Simulation summary

Calculations on CeCo9Ga4 (space group I4/mcm, no. 140) with r²SCAN yield an energy above the convex hull of 43 meV/atom, a cohesive energy E_c of 4.30 eV per atom, a D(E_F) of 1.01 per eV per atom, a bare electronic specific heat coefficient γ of 33.3 mJ/(mol K²) and a crystallographic density D_x of 8.44 g/cc. Calculations on Ge with r²SCAN yield a S_vib(50 K) of 3.2 J/(mol K), a S_vib(100 K) of 10.0 J/(mol K), a S_vib(200 K) of 22.4 J/(mol K), a S_vib(298 K) of 31.2 J/(mol K), a S_vib(600 K) of 47.9 J/(mol K) and a S_vib(1000 K) of 60.5 J/(mol K). In experiments on Ge (Fd-3m), the standard entropy is 7.432 cal/(mol K) (diamond cubic, 298.15 K). Calculations on FeCo2 (space group Cmmm, no. 65) with PBEsol+DMFT (remark: not the ground state) yield a γ_el of 27.141 mJ/(mol K²). Calculations on HfTa2Rh5 (space group Pbam, no. 55) with r²SCAN yield an energy above the convex hull of 85 meV/atom, a cohesive energy E_c of 6.83 eV per atom, a D(E_F) of 0.76 per eV per atom, a bare electronic specific heat coefficient γ of 14.24 mJ/(mol K²), a crystallographic density D_x of 14.07 g/cc and a spin-orbit-corrected formation energy per atom of -0.653 eV per atom. Calculations on Ba2Zn4In3Al (space group P-4m2) with r²SCAN yield an energy above the convex hull of 64 meV/atom, a cohesive energy E_c of 2.43 eV per atom, a D(E_F) of 0.40 per eV per atom, a bare electronic specific heat coefficient γ of 9.5 mJ/(mol K²) and a crystallographic density D_x of 6.09 g/cc. With r²SCAN, we obtain for SrMgSi2 (space group Pnma) an energy above the convex hull of 33 meV/atom, a cohesive energy E_c of 3.59 eV per atom, a D(E_F) of 0.29 per eV per atom, a bare electronic specific heat coefficient γ of 2.72 mJ/(mol K²) and a crystallographic density D_x of 3.07 g/cc. Calculations on SrBiO2F (space group P21/m) with r²SCAN yield a C_V at 50 K of 29.5 J/(mol K), a C_V at 100 K of 62.0 J/(mol K), a C_V at 200 K of 94.5 J/(mol K), a C_V at 298 K of 108.0 J/(mol K), a C_V at 600 K of 120.0 J/(mol K) and a C_V at 1000 K of 123.0 J/(mol K). Calculations on a (110) film of FeCoAl2 (about 8 Å thick, with Ni for the outermost Co) with PBEsol+DMFT yield a γ_el of 25.244 mJ/(mol K²). Calculations on Li4NpTa3N8 (space group R-3m, no. 166) with r²SCAN yield an energy above the convex hull of 84 meV/atom, a cohesive energy E_c of 5.74 eV per atom, a D(E_F) of 0.17 per eV per atom, a bare electronic specific heat coefficient γ of 6.2 mJ/(mol K²), a crystallographic density D_x of 8.69 g/cc and a spin-orbit-corrected formation energy per atom of -1.201 eV per atom. With r2SCAN+rVV10, we obtain for AgIn3As2Se2 (space group P-4m2, no. 115) a C_V at 50 K of 83.2 J/(mol K), a C_V at 100 K of 143.2 J/(mol K), a C_V at 200 K of 181.6 J/(mol K), a C_V at 298 K of 191.2 J/(mol K), a C_V at 600 K of 197.6 J/(mol K) and a C_V at 1000 K of 198.4 J/(mol K). Calculations on ZrCoSn (space group P-62m, no. 189) with r²SCAN yield a C_V at 50 K of 19.5 J/(mol K), a C_V at 100 K of 48.0 J/(mol K), a C_V at 200 K of 66.3 J/(mol K), a C_V at 298 K of 70.8 J/(mol K), a C_V at 600 K of 73.8 J/(mol K) and a C_V at 1000 K of 74.4 J/(mol K). Calculations on CaScB4 (space group P6/mmm, no. 191) with r²SCAN yield an energy above the convex hull of 77 meV/atom, a cohesive energy E_c of 5.71 eV per atom, a D(E_F) of 0.18 per eV per atom, a bare electronic specific heat coefficient γ of 2.58 mJ/(mol K²) and a crystallographic density D_x of 3.20 g/cc. Calculations on La11Co4Ge6 (space group C2/m, no. 12) with r²SCAN yield an energy above the convex hull of 34 meV/atom, a cohesive energy E_c of 4.70 eV per atom, a D(E_F) of 0.47 per eV per atom, a bare electronic specific heat coefficient γ of 23.1 mJ/(mol K²) and a crystallographic density D_x of 6.54 g/cc. Calculations on PaUSbN2 (space group I4mm, no. 107) with r²SCAN yield an energy above the convex hull of 0.0 meV/atom, a cohesive energy E_c of 6.41 eV per atom, a D(E_F) of 0.12 per eV per atom, a bare electronic specific heat coefficient γ of 1.45 mJ/(mol K²), a crystallographic density D_x of 10.67 g/cc and a spin-orbit-corrected formation energy per atom of -1.646 eV per atom. Calculations on ordered ZnTe0.5Se0.5 (space group R3m, no. 160) with r2SCAN+rVV10 yield a S_vib(50 K) of 11.4 J/(mol K), a S_vib(100 K) of 30.0 J/(mol K), a S_vib(200 K) of 58.4 J/(mol K), a S_vib(298 K) of 77.0 J/(mol K), a S_vib(600 K) of 111.0 J/(mol K) and a S_vib(1000 K) of 136.4 J/(mol K). Calculations on Ti2Al (space group P6_3/mmc, no. 194) with PBEsol+DMFT yield a γ_el of 9.759 mJ/(mol K²). With r²SCAN, we obtain for Ca6Pd3Pt (space group P21/m) an energy above the convex hull of 77 meV/atom, a cohesive energy E_c of 3.66 eV per atom, a D(E_F) of 0.39 per eV per atom, a bare electronic specific heat coefficient γ of 9.3 mJ/(mol K²), a crystallographic density D_x of 4.71 g/cc and a spin-orbit-corrected formation energy per atom of -0.602 eV per atom. With r2SCAN+rVV10, we obtain for melt-quenched amorphous Ge–Si–Sb–Te (28 at.% Ge, 6 at.% Si, 7 at.% Sb and 59 at.% Te) (remark: a learned potential made the glass) a phonon entropy S_ph (T = 300 K) of 5.52 k_B per atom and a zero-point energy (ZPE) of 21.8 meV/atom. With PBEsol+DMFT, we obtain for Ti3C2O (space group C2/m, no. 12) a γ_el of 5.808 mJ/(mol K²). Calculations on Na4PaO5 (space group I4/m, no. 87) with r²SCAN yield an energy above the convex hull of 40 meV/atom, a cohesive energy E_c of 4.87 eV per atom, a D(E_F) of 0.51 per eV per atom, a bare electronic specific heat coefficient γ of 12.0 mJ/(mol K²), a crystallographic density D_x of 5.05 g/cc and a spin-orbit-corrected formation energy per atom of -2.422 eV per atom. With PBEsol+DMFT, we obtain for PdTe2 (space group Pa-3) (at 4 GPa) a γ_el of 3.036 mJ/(mol K²). Experiment gives PdTe2 (P-3m1) a Sommerfeld coefficient of 6 mJ/(mol K²) (from 0.4 to 3 K, from the normal state's heat capacity, on a single crystal). With r²SCAN, we obtain for FeCoP (space group Pnma, no. 62) an energy above the convex hull of 0.0 meV/atom, a cohesive energy E_c of 4.69 eV per atom, a D(E_F) of 0.25 per eV per atom, a bare electronic specific heat coefficient γ of 1.77 mJ/(mol K²) and a crystallographic density D_x of 7.50 g/cc. Calculations on a NiSn4(100) slab (space group P4/nbm, no. 125) (d_slab = 6.3 Å) with PBEsol+DMFT yield a γ_el of 3.555 mJ/(mol K²). With PBEsol+DMFT, we obtain for BaRhIrSn2 (space group I-4m2, no. 119) a γ_el of 4.950 mJ/(mol K²).